formula  space group  system  method  remark  result  experimental value
Fr2PdP2  Cmcm  -  r2SCAN+rVV10 shifted to the HSE06 gap  -  refractive index at long wavelengths 2.68; electronic permittivity 7.20; refractive index at 589 nm 3.89; birefringence at long wavelengths 0.420; birefringence at 589 nm 1.796; onset of direct absorption at 1 per μm 2.07 eV  -
La2Pd4AgSb3  P-4m2  neutral Sb vacancy (5-fold site), 30-atom cell  r2SCAN+SOC  -  density of states within about 0.4 eV of the Fermi level 0.444 states/eV per atom  -
glassy HfSiO4  -  Ba(Hf), averaged over sites, EF = E_VBM, chemical potentials from bcc Ba and hcp Hf  r2SCAN meta-GGA  the same calculation in HSE06 failed its lab check; a learned potential made the glass  formation energy (charge 0) 4.89 eV; formation energy (charge -1) 6.15 eV; formation energy (charge -2) 6.95 eV  -
Cu2HfTe3  C2/m  Gd on Cu's site, site 4i at 0.29 0 0.58  r2SCAN with HSE06 band edges  4f levels left out  transition level above valence band (+2/+1) 0.32 eV; transition level below conduction band (+2/+1) 0.23 eV; transition level above valence band (+1/0) 0.49 eV; transition level below conduction band (+1/0) 0.06 eV  -
silver titanium fluoride AgTiF6  P-1  -  HSE06 hybrid DFT  -  sizes of the largest moments within atomic spheres (Ag) 0.67 μB  -
CuAu-type NiPt  -  -  HSE06 hybrid DFT  -  net moment 0.74 μB per atom  Ni0.5Pt0.5 (alloy, Fm-3m): saturation moment per atom = 0.22 μB (average moment per atom)
ordered CuIn0.5Ga0.5S2  I-4  T/K = 600  r2SCAN meta-GGA  -  median free path (heat carriers) 70 nm; median speed (heat carriers) 2.5 km/s; median lifetime (heat carriers) 26 ps  -
CsTiI3  C2/c  -  r2SCAN+U+rVV10  -  energy of formation -1.37 eV per atom  -
Ce5V2O12  P1  -  r2SCAN+U  -  magnetisation 0.26 T; spin polarisation at Fermi level 100 %  -
Mg3Rh2Ag2 intermetallic  Cmmm  -  r2SCAN meta-GGA  -  absorption of a small sphere in water (400 to 700 nm) 24 μm²/μm³; absorption of a small sphere in water (700 to 1350 nm) 4.6 μm²/μm³  -
C3H4KN7O  P2_1  (1 0 -1) surface, terminated by half a plane of H, with CN2 beneath, from the bulk band edges  HSE06 hybrid DFT  -  surface electron affinity 1.56 eV  -
C24H30N4O6P2  P-1  -  r2SCAN+rVV10 shifted to the HSE06 gap  -  onset of direct absorption at 1 per μm 4.00 eV; calculated onset above band gap 0.04 eV; onset of direct absorption at 10 per μm 4.09 eV; direct absorption at 589 nm 0.00 per μm; efficiency of an ideal solar cell 0.5 μm thick by direct absorption 0.0 %  -
BaNiAl9 intermetallic  P6_3/mmc  -  r2SCAN meta-GGA  -  unscreened plasma energy of free electrons 4.42 eV; least unscreened plasma energy over polarisations 4.31 eV; lowest plasmon 13.25 eV; plasmonic quality −ε1/ε2 at 633 nm 0.25; sunlight absorbed by an opaque piece 30 %; daylight through a 10 nm film 11 %  -
C26H20N2O4S4  P-1  -  r2SCAN+rVV10  -  energy above hull 207 meV/atom; cohesive energy 5.13 eV/atom; density 1.58 g/cm³  -
InGeSb  P6_3mc  -  PET-MAD-S 1.6 (machine-learned potential)  -  elastic constant C44 23.60 GPa; Poisson's ratio (Hill average) 0.261; longitudinal speed of sound in a polycrystal 2.948 km/s; transverse speed of sound in a polycrystal 1.676 km/s; elastic Debye temperature 184.4 K  -
Sm4Ge3S12  R3c  -  r2SCAN meta-GGA  -  mean Bader basin volume (Sm) 17.9 Å³; mean Bader basin volume (Ge) 12.1 Å³; mean Bader basin volume (S) 26.4 Å³  -
ordered AgCd0.5Zn1.5GaS4  P1  -  DFT-LDA  doubtful: it includes the strain energy of another functional's geometry  energy of formation -0.69 eV per atom  -
W2O2(PO4)(P2O7)  P2_1/c  -  r2SCAN+U  -  volume 15.6 Å³ per atom  -
Sc3InN(100) (Pm-3m)/Ag2SiS3(001) (P2_1/c) Schottky contact  -  -  r2SCAN+rVV10 with HSE06 band edges  this method failed a lab check: a barrier's change between two metals on one substrate  electron barrier 0.712 eV; hole barrier 1.80 eV  -
CaLa5Sn3 intermetallic  P6_3/mcm  -  r2SCAN meta-GGA  -  elastic constant (C11) 78.8 GPa; elastic constant (C12) 40.9 GPa; elastic constant (C13) 19.1 GPa; elastic constant (C33) 96.3 GPa; elastic constant (C44) 26.1 GPa  -
K8As2Se  Immm  -  r2SCAN+rVV10  -  mean electron mass 0.22 electron masses  -
NaCl-type lutetium bismuthide  -  -  r2SCAN+rVV10  -  unscreened plasma energy of free electrons 2.35 eV; lowest plasmon 13.19 eV; sunlight absorbed by an opaque piece 58 %; daylight through a 10 nm film 29 %; mean interband ε2 from 800 to 2500 nm 7.9  -
GaAlTeO6  P4_2nm  -  r2SCAN meta-GGA  -  powder d 0.35 pm/V; largest d with pump and harmonic polarised alike 0.58 pm/V; Miller ratio 0.016 pm/V  -
Co2FeSn3 intermetallic  Cmmm  -  SevenNet-0 (machine-learned potential)  not the ground state; without LO-TO splitting  top optical phonon 258 cm⁻¹  -